Computed values

We ran HSE06 on BaMn(PO4)F2 [P2_1/c, #14] and found that its largest absolute integrated magnetization in any Mn atomic sphere is 3.32 μB.

We ran HSE06 on AgNiSe2 [R-3m] and found that its largest absolute integrated magnetization in any Ni atomic sphere is 1.16 μB.

We ran HSE06 on LiAg2IrCl8 [P2/m, #10] and found that its largest absolute integrated magnetization in any Ag atomic sphere is 0.32 μB, its largest absolute integrated magnetization in any Ir atomic sphere is 0.24 μB and its largest absolute integrated magnetization in any Cl atomic sphere is 0.23 μB.

We ran HSE06 on Li2NiBr4 [Cmmm, #65] and found that its largest absolute integrated magnetization in any Ni atomic sphere is 1.66 μB.

When K3Tl3NiBr8 [R-3m, #166] is calculated with HSE06, the largest absolute integrated magnetization in any Ni atomic sphere is 1.69 μB.

When Ba2YSb2 [Ibam] is calculated with HSE06, the largest absolute integrated magnetization in any Y atomic sphere is 0.31 μB.

We ran HSE06 on Li4NiFeO6 [C2] and found that its largest absolute integrated magnetization in any Fe atomic sphere is 1.82 μB.

When tetragonal tungsten bronze K2CeTa5O15 is calculated with HSE06, the largest absolute integrated magnetization in any Ce atomic sphere is 0.96 μB.

When Cs2Hg2NiBr8 [P-1, #2] is calculated with HSE06, the largest absolute integrated magnetization in any Ni atomic sphere is 1.66 μB.

When MgCr3(SO4)6 [R3] is calculated with HSE06, the largest absolute integrated magnetization in any Cr atomic sphere is 2.46 μB.

We ran HSE06 on BaFe(AsO4)2 [C2] and found that its largest absolute integrated magnetization in any Fe atomic sphere is 4.06 μB and its largest absolute integrated magnetization in any O atomic sphere is 0.46 μB.

We ran HSE06 on Na2NiGaO4 [P2/m, #10] and found that its largest absolute integrated magnetization in any Ni atomic sphere is 0.90 μB.

When CaScCr2O8 [I-4m2] is calculated with HSE06, the largest absolute integrated magnetization in any Cr atomic sphere is 0.78 μB.

When Li4MnSi2O7 [Cc, #9] is calculated with HSE06, the largest absolute integrated magnetization in any Mn atomic sphere is 4.05 μB.

We ran HSE06 on CsK2Mn(PO4)2 [C2/m, #12] and found that its largest absolute integrated magnetization in any Mn atomic sphere is 3.39 μB.

We ran HSE06 on ZnCrP2O7 [P2_1/c, #14] and found that its largest absolute integrated magnetization in any Cr atomic sphere is 3.14 μB.

We ran HSE06 on Ra2FeWO6 [I4/mmm, #139] and found that its largest absolute integrated magnetization in any Fe atomic sphere is 3.47 μB.

When Ag2CuCoF6 [P2_1/c, #14] is calculated with HSE06, the largest absolute integrated magnetization in any Co atomic sphere is 2.63 μB and the largest absolute integrated magnetization in any Cu atomic sphere is 0.82 μB.

When In2CrCl2F2 [P-1, #2] is calculated with HSE06, the largest absolute integrated magnetization in any Cr atomic sphere is 3.08 μB.

We ran HSE06 on Rb4PtP2 [R-3m, #166] and found that its largest absolute integrated magnetization in any Pt atomic sphere is 0.52 μB and its largest absolute integrated magnetization in any P atomic sphere is 0.23 μB.

When Ac5Mo2O12 [C2/m, #12] is calculated with HSE06, the largest absolute integrated magnetization in any Mo atomic sphere is 0.81 μB.

When Cu3CoF8 [P1, #1] is calculated with HSE06, the largest absolute integrated magnetization in any Co atomic sphere is 2.61 μB and the largest absolute integrated magnetization in any Cu atomic sphere is 0.84 μB.

When Mo4O11 [Pc, #7] is calculated with HSE06, the largest absolute integrated magnetization in any Mo atomic sphere is 1.07 μB and the largest absolute integrated magnetization in any O atomic sphere is 0.11 μB.

When Sr2CuSi2O7 [P-421m] is calculated with HSE06, the largest absolute integrated magnetization in any Cu atomic sphere is 0.77 μB.

We ran HSE06 on SrCeO2Br [Cmc2_1, #36] and found that its largest absolute integrated magnetization in any Ce atomic sphere is 0.92 μB.

We ran HSE06 on LaZr9O20 [P1, #1] and found that its largest absolute integrated magnetization in any O atomic sphere is 0.68 μB.

When Cs2CaCoCl6 [Fm-3m, #225] is calculated with HSE06, the largest absolute integrated magnetization in any Co atomic sphere is 2.71 μB.

When MgVTeO6 [P-31c, #163] is calculated with HSE06, the largest absolute integrated magnetization in any V atomic sphere is 0.79 μB.

When Cu2NiPS4 [I-4, #82] is calculated with HSE06, the largest absolute integrated magnetization in any Ni atomic sphere is 0.88 μB.

We ran HSE06 on double perovskite LiLa2MoO6 and found that its largest absolute integrated magnetization in any Mo atomic sphere is 0.49 μB.

When VF4 [P21/c] is calculated with HSE06, the largest absolute integrated magnetization in any V atomic sphere is 0.75 μB.

In the lab, YNiO3 (monoclinic distorted perovskite, insulating state, P21/c) shows an ordered moment of 1.4 μB (powder, for Ni). We ran HSE06 on YNiO3 [P6_3cm, #185] and found that its largest absolute integrated magnetization in any Ni atomic sphere is 1.01 μB.